Computed values

When InSiSe3 in C2/m is calculated with HSE06, the theoretical minimum direct band gap is 2.73 eV.
We ran HSE06 on rhombohedral Sr7HfB6O18 in R-3, #148 and found that its theoretical minimum direct band gap is 6.16 eV, its theoretical SOC-corrected band gap is 6.12 eV and its theoretical direct band gap with SOC is 6.15 eV.
When monoclinic NaAsS2 in P21/c, #14 is calculated with r2SCAN, the theoretical minimum direct band gap is 1.55 eV. In experiments on it, the band gap is 2.23 eV.
When triclinic C36H20N10O10Pb2 in P-1, #2 is calculated with HSE06, the theoretical minimum direct band gap is 3.65 eV, the theoretical SOC-corrected band gap is 3.60 eV and the theoretical direct band gap with SOC is 3.62 eV.
When trigonal TbBaIO6 in P312, #149 is calculated with HSE06 (remark: 4f levels left out), the theoretical minimum direct band gap is 4.07 eV, the theoretical SOC-corrected band gap is 4.06 eV and the theoretical direct band gap with SOC is 4.06 eV.
We ran HSE06 on Cd4Te3Se in Pmm2 and found that its theoretical minimum direct band gap is 1.39 eV, its theoretical SOC-corrected band gap is 1.15 eV and its theoretical direct band gap with SOC is 1.15 eV.
We ran HSE06 on tetragonal Li2YZrF8 (lithium yttrium zirconium fluoride) in I-4, #82 and found that its theoretical minimum direct band gap is 2.73 eV.
We ran HSE06 on FrAlTe2 in C2/c and found that its theoretical minimum direct band gap is 2.97 eV, its theoretical SOC-corrected band gap is 2.69 eV and its theoretical direct band gap with SOC is 2.88 eV.
We ran HSE06 on AgScSnTe3 in P21/m and found that its theoretical minimum direct band gap is 1.28 eV, its theoretical SOC-corrected band gap is 0.83 eV and its theoretical direct band gap with SOC is 1.15 eV.
We ran HSE06 on tetragonal RaCaGe (radium calcium germanide) in P4/nmm, #129 and found that its theoretical minimum direct band gap is 0.48 eV, its theoretical SOC-corrected band gap is 0.39 eV and its theoretical direct band gap with SOC is 0.39 eV.
When Cs3Rb2TlCl6 in C2/m is calculated with HSE06, the theoretical minimum direct band gap is 5.20 eV, the theoretical SOC-corrected band gap is 4.81 eV and the theoretical direct band gap with SOC is 4.93 eV.
When orthorhombic HgIn2Se3 (mercury indium selenide) in Pmma, #51 is calculated with HSE06, the theoretical minimum direct band gap is 1.19 eV and the theoretical SOC-corrected band gap is 1.17 eV.